Benchmark for NiO (Fm-3m)

Heat capacity at 300 K: calculated: r2SCAN+U, quasi-harmonic to first order, at constant pressure, with the electrons' part, if any 41 J/(K mol NiO); r2SCAN, quasi-harmonic to first order, at constant pressure, with the electrons' part, if any 41.6 J/(K mol NiO); a learned potential, quasi-harmonic to first order, at constant pressure, on a structure that the potential relaxed and DFT didn't 41 J/(K mol NiO); r2SCAN+U 41 J/(K mol NiO) | expt.: 44.4 J/(mol K) (heat capacity, at 298.15 K, from several heat-capacity studies); 44.5 J/(mol K) (heat capacity, 300 K); 44.31 J/(mol K) (heat capacity, 298 K); 10.6 cal/(mol K) (heat capacity, 298 K)
Thermal expansion at 300 K: calculated: a learned potential, quasi-harmonic to first order, on a structure that the potential relaxed and DFT didn't 9.4 10⁻⁶/K; r2SCAN+U, quasi-harmonic to first order 9.8 10⁻⁶/K; r2SCAN 10.2 10⁻⁶/K; r2SCAN+U 9.8 10⁻⁶/K; r2SCAN, quasi-harmonic to first order 9.8 10⁻⁶/K | expt.: 14 10⁻⁶/K; 13.5 10⁻⁶/K (NaCl type, mean coefficient on heating, labelled alpha-1000)
C11: calculated: PBE 337 GPa; rVV10 337 GPa; BLYP 290 GPa; rev-vdW-DF2 366 GPa; PBE0 391 GPa; r2SCAN+rVV10 419 GPa; r2SCANh 412 GPa; LDA 430 GPa; HSE06 390 GPa; r2SCAN 402 GPa; PBEsol 393 GPa; MACE-MPA-0 (machine-learned potential) 354.6 GPa; B3LYP 345 GPa; optB88-vdW 357 GPa | expt.: 334 GPa (read from graph); 344.6 GPa (bunsenite, single crystal, 298 K); 270 GPa